tetragonal Pt$_5$MnSb in No. 123, on the lattice of MnCu5Sb by PBEsol+DMFT -> highest long-lived on-site d-electron moment in the paramagnetic (PM) phase 3.582 μ_B, maximum instantaneous local moment of a d shell 3.741 μ_B
monoclinic Sr$_6$SeS$_5$ in No. 12 by GW (G0W0@r2SCAN) -> calculated bandgap energy 4.30 eV
orthorhombic Zn$_5$MgSc$_6$ in No. 71 by DFT-r2SCAN -> modulus of elasticity in shear 46.6 GPa, modulus of elasticity 116 GPa, negative ratio of transverse to axial strain 0.24, crystal density 4.49 g/cm3, hydrostatic bulk modulus 75.4 GPa, universal elastic anisotropy (A$_U$) 1.3
monoclinic Ge$_4$Si$_3$C in No. 6, -3.6% biaxial strain in the (100) plane, other dimensions held by DFT-HSE06 -> density of states within about 0.2 eV of the Fermi energy 0.078 states/eV per atom, strain energy E$_s$ 38.25 meV/atom, direction-averaged in-plane stress σ$_{ip}$ (positive for tension) -9.873 GPa
NaEuAg2Cu2Ge4 in C222 by SevenNet-0 (machine-learned potential) (remark: without LO-TO splitting) -> ω$_{max}$(Γ) 225 cm-1
monoclinic InScNa$_2$S$_4$ in No. 10 by r2SCAN+rVV10 -> crystal density 3.41 g/cm3, formation energy ΔE$_{cp}$ relative to the most competing phases 18 meV/atom, cohesive energy (E$_{coh}$) 4.24 eV atom⁻¹
monoclinic Ni$_4$O$_9$P$_2$ in No. 14 by r2SCAN+U shifted to the HSE06 gap -> photon energy hν at the 1 per micron onset of direct absorption 4.40 eV, calculated absorption onset relative to the band gap 0.04 eV, photon energy hν at the 10 per micron onset of direct absorption 5.44 eV, direct absorption coefficient at 589 nm 0.00 per μm, maximum theoretical PV efficiency for a 0.5-micrometer-thick absorber (direct absorption only) 0.0 %
rhombohedral AgLi$_2$AsI$_6$ in No. 146 by r2SCAN+rVV10 -> E$_f$ -0.65 eV atom⁻¹
monoclinic BeAs$_2$ in No. 14 by DFT-r2SCAN -> E$_f$ -0.24 eV atom⁻¹
monoclinic GaIrTi$_4$ in No. 12 by DFT-r2SCAN -> free-carrier plasma energy without interband screening 3.31 eV, minimum Drude plasma frequency over polarization directions 2.42 eV, energy of the lowest-lying plasmon 15.64 eV, total solar absorptance of an opaque surface 42 %, daylight transmission at 10 nm thickness 17 %, energy width ΔE of the hyperbolic window 0.00 eV
orthorhombic ordered Ti$_3$Co$_2$Si$_{1.5}$Ge$_{1.5}$ in No. 38 by SevenNet-0 (machine-learned potential) (remark: without LO-TO splitting) -> ω$_{max}$(Γ) 411 cm-1
orthorhombic AgPd$_4$Mo in No. 47, +2.4% biaxial strain in the (010) plane by EAM (force field) -> volume per atom 15.7 A^3/atom
rhombohedral Cs$_2$ClF in No. 166 by r2SCAN+rVV10 -> in-plane electron effective mass m*$_{ab}$ 0.42 mₑ, conduction-band effective mass along c 0.46 mₑ
orthorhombic W$_2$TaHfSi$_2$ in No. 42 by PET-OMat-S (machine-learned potential) -> E$_f$ -0.36 eV atom⁻¹
Li2Ca2BrCl5 in P1 by DFT (LDA) -> calculated bandgap energy 5.29 eV
P-4m2 InGaAs2(001) [zincblende (100)] on Pnnm FeAs2(101) by r2SCAN+rVV10 -> shortest interfacial contact distance 2.39 angstrom
La2YMg2 in Cmmm by DFT-r2SCAN -> ε″ (interband, 0.5 eV) 52, ε″ (interband, 0.75 eV) 49, ε″ (interband, 1 eV) 49, ε″ (interband, 1.25 eV) 44, ε″ (interband, 1.5 eV) 33, ε″ (interband, 2 eV) 19
orthorhombic Sn$_3$Zn$_3$Sc$_2$ in No. 47 by DFT-r2SCAN -> Sc 3d partial density of states at the Fermi level per eV per Sc atom 0.69, Zn 3d partial density of states at the Fermi level per eV per Zn atom 0.008, Sn 5s partial density of states at the Fermi level per eV per Sn atom 0.072, Sn 5p partial density of states at the Fermi level per eV per Sn atom 0.25
orthorhombic CaCuRbS$_2$ in No. 67 by TM -> volume per atom 27.6 A^3/atom
Ta3NbRu12 in Im-3m by PET-MAD-S 1.6 (machine-learned potential) -> Hill shear modulus 84.90 GPa, Young's modulus (Voigt–Reuss–Hill average) 227.9 GPa, highest Gamma-point phonon wavenumber of the calculated cell 213.7 cm-1, mixing energy relative to NbRu$_3$ and TaRu$_3$ in the Pm-3m structure -1.520 meV/atom, Poisson's ratio ν$_H$ in the Hill approximation 0.342, aggregate compressional wave velocity V$_P$ 5.184 km s⁻¹
SrMgAl4 in P6/mmm by DFT-r2SCAN -> elastic constant C$_{11}$ 96.6 GPa, elastic constant C$_{12}$ 37.6 GPa, elastic constant C$_{13}$ 26.5 GPa, elastic constant C$_{33}$ 68.7 GPa, elastic constant C$_{44}$ 21.5 GPa
half-Heusler TaCoSn in F-43m by DFT-r2SCAN -> rms vibrational amplitude of tantalum along a single axis at T = 0 K 0.028 angstrom, rms vibrational amplitude of cobalt along a single axis at T = 0 K 0.036 angstrom, rms vibrational amplitude of tin along a single axis at T = 0 K 0.031 angstrom
orthorhombic WScAs$_3$ in No. 36 by r2SCAN+rVV10 -> crystal density 8.24 g/cm3, formation energy ΔE$_{cp}$ relative to the most competing phases 237 meV/atom, cohesive energy (E$_{coh}$) 4.82 eV atom⁻¹, DOS at the Fermi level 0.28 per eV per atom
orthorhombic Ta$_2$Ba$_5$O$_{10}$ in No. 36 by DFT-r2SCAN -> Ta–O nearest-neighbor distance 1.88 angstrom, Ba–O nearest-neighbor distance 2.48 angstrom
tetragonal AlHf$_4$P in No. 97, (100)-oriented surface, 9.8 Å film by DFT (LDA) -> work function 3.00 eV
ZrTi2Zn in P4/mmm by DFT-r2SCAN -> Zr 4d partial density of states at the Fermi level per eV per Zr atom 0.82, Ti 3d partial density of states at the Fermi level per eV per Ti atom 0.90, Zn 3d partial density of states at the Fermi level per eV per Zn atom 0.017
monoclinic cesium trichlorochromate(II) in No. 15 by r2SCAN+U+rVV10 and HSE06 -> wavenumber ν̃ of the most intense IR line 302 cm-1, highest infrared intensity among the vibrational modes 134 km/mol, total infrared intensity 535 km/mol, maximum polar-mode LO frequency ω$_{LO}$ 332 cm-1
orthorhombic FeLaC in No. 69 by r2SCAN+rVV10 -> E$_f$ -0.10 eV atom⁻¹
tetragonal NiRhTi$_2$ in No. 123 by DFT-PBEsol (remark: without LO-TO splitting) -> ω$_{max}$(Γ) 304 cm-1
tetragonal VMgLiO$_4$ in No. 82 by r2SCAN+U -> volume per atom 13.0 A^3/atom; vs measured: VMgLiO4 (Cmcm): volume 10.80 Å³/atom (293 K, diffraction)
quartz-type boron arsenate in No. 152, free carriers (electrons) by r2SCAN with spin–orbit coupling -> thermoelectric power at 600 K and a carrier density of 1e+18 cm⁻³ -523 μV K⁻¹, thermoelectric power at 600 K and a carrier density of 1e+19 cm⁻³ -327 μV K⁻¹, thermoelectric power at 600 K and a carrier density of 1e+20 cm⁻³ -148 μV K⁻¹
tetragonal RuNiLaSi$_2$ in No. 119, (103)-oriented surface, Ni termination above Si and, on the other side, Ru termination above Si by DFT-r2SCAN -> mean specific surface energy 1.41 J m-2, average of the principal surface stresses (mean of both faces, tension positive) 0.5 N/m